Q: What does r²SCAN give for LiVO$_{3}$ [R3c] (remark: without LO-TO splitting)?
A: The top optical phonon is 917 cm-1.

Task: estimate the MACE-MPA-0 (machine-learned potential) result for TiCuAl$_{2}$ [P4/mmm] (remark: without LO-TO splitting).
Answer: top optical phonon 339 cm-1

Q: What does r2SCAN+rVV10 give for NaCuZnTe$_{2}$ [I-4m2] (remark: without LO-TO splitting)?
A: The top optical phonon is 193 cm-1.

Q: What does r2SCAN+rVV10 give for ThOCl$_{2}$ [P2$_{1}$/m] (remark: without LO-TO splitting)?
A: The top optical phonon is 504 cm-1.

Task: estimate the r²SCAN result for W$_{2}$NbC$_{3}$ [P-6m2] (remark: without LO-TO splitting).
Answer: top optical phonon 714 cm-1

Q: What does r2SCAN+D3(BJ) give for zinc-blende AlAs [F-43m] (+1.5% biaxial strain in the (110) plane) (remark: without LO-TO splitting)?
A: The top optical phonon is 358 cm-1.
Experimentally, unstrained AlAs (zinc blende, F-43m) has a highest zone-centre phonon of 363 cm⁻¹ (Raman).

Task: estimate the GGA-PBEsol result for ordered Ga$_{0.5}$Al$_{0.5}$P [P3m1] (at 8 GPa) (remark: without LO-TO splitting).
Answer: top optical phonon 481 cm-1

Q: What does r²SCAN give for NaCoSe$_{2}$ [P-3m1] (remark: without LO-TO splitting)?
A: The top optical phonon is 276 cm-1.

Task: estimate the rev-vdW-DF2 result for CdCl2-type CdBr$_{2}$ (-1.2% biaxial strain parallel to (0001)) (remark: without LO-TO splitting).
Answer: top optical phonon 164 cm-1

Q: What does GGA-PBEsol give for RbO$_{3}$Cl [R3m] (remark: without LO-TO splitting)?
A: The top optical phonon is 924 cm-1.

Q: What does PET-OMAD-S (machine-learned potential) give for B2 ScCd [Pm-3m] (remark: without LO-TO splitting)?
A: The top optical phonon is 175 cm-1.

Q: What does PET-OMAD-S (machine-learned potential) give for LaPb$_{3}$ [Pm-3m] (remark: without LO-TO splitting)?
A: The top optical phonon is 103 cm-1.

Task: estimate the r2SCAN+rVV10 result for Na$_{4}$CaBi$_{2}$ [R-3m] (remark: without LO-TO splitting).
Answer: top optical phonon 210 cm-1

Task: estimate the r²SCAN result for CaZnAsH [P3m1] (remark: without LO-TO splitting).
Answer: top optical phonon 1319 cm-1

Task: estimate the GGA-PBEsol result for ordered ZnS$_{0.5}$Se$_{0.5}$ [P3m1] (-0.8% biaxial strain parallel to (0001)) (remark: without LO-TO splitting).
Answer: top optical phonon 307 cm-1

Task: estimate the PET-OMAD-S (machine-learned potential) result for L12 ScAl$_{3}$ (remark: without LO-TO splitting).
Answer: top optical phonon 326 cm-1

Task: estimate the PET-OMAD-S (machine-learned potential) result for NbTiMo$_{2}$ [Fm-3m] (remark: without LO-TO splitting).
Answer: top optical phonon 273 cm-1

Q: What does GGA-PBE give for ordered Ta$_{0.5}$Nb$_{0.5}$C [P-4m2] (remark: without LO-TO splitting)?
A: The top optical phonon is 703 cm-1.

Task: estimate the GGA-PBEsol result for rock-salt RbBr (remark: without LO-TO splitting).
Answer: top optical phonon 86 cm-1
In the lab, RbBr (Fm-3m) shows a highest zone-centre phonon of 88 cm⁻¹ (film, far-infrared transmission).

Q: What does GGA-PBEsol give for hexagonal PtPb (remark: without LO-TO splitting)?
A: The top optical phonon is 169 cm-1.

Q: What does LDA give for HfPdPb [F-43m] (remark: without LO-TO splitting)?
A: The top optical phonon is 185 cm-1.

Q: What does PET-OMAD-S+D3(BJ) (machine-learned potential) give for ordered AlSe$_{0.5}$S$_{0.5}$ [R3m] (remark: without LO-TO splitting)?
A: The top optical phonon is 480 cm-1.

Task: estimate the PET-OMAD-S (machine-learned potential) result for cubic Laves phase CaIr$_{2}$ (remark: without LO-TO splitting).
Answer: top optical phonon 229 cm-1

Q: What does PET-OMAD-S (machine-learned potential) give for LiBiSe2 [R-3m] (remark: without LO-TO splitting)?
A: The top optical phonon is 235 cm-1.

Q: What does PET-OMAD-S (machine-learned potential) give for LiIrIn$_{2}$ [Fm-3m] (remark: without LO-TO splitting)?
A: The top optical phonon is 319 cm-1.

Q: What does GGA-PBEsol give for K$_{5}$AgSe$_{3}$ [P-62m] (-1.5% biaxial strain parallel to (0001)) (remark: without LO-TO splitting)?
A: The top optical phonon is 185 cm-1.

Task: estimate the GGA-PBEsol result for Pb$_{3}$TiO$_{6}$ [P4bm] (remark: without LO-TO splitting).
Answer: top optical phonon 785 cm-1

Task: estimate the GGA-PBEsol result for fluorite-type SrCl$_{2}$ (+3% biaxial strain parallel to (001)) (remark: without LO-TO splitting).
Answer: top optical phonon 188 cm-1

Task: estimate the GGA-PBEsol result for AlMoC2 [P-6m2] (remark: without LO-TO splitting).
Answer: top optical phonon 693 cm-1

Q: What does SevenNet-0 (machine-learned potential) give for MoSiC$_{2}$ [P-4m2] (remark: without LO-TO splitting)?
A: The top optical phonon is 685 cm-1.

Task: estimate the PET-OMat-S (machine-learned potential) result for MoTa$_{2}$C$_{3}$ [P-3m1] (remark: without LO-TO splitting).
Answer: top optical phonon 619 cm-1

Q: What does GGA-PBEsol give for L10 PdZn [P4/mmm] (remark: without LO-TO splitting)?
A: The top optical phonon is 215 cm-1.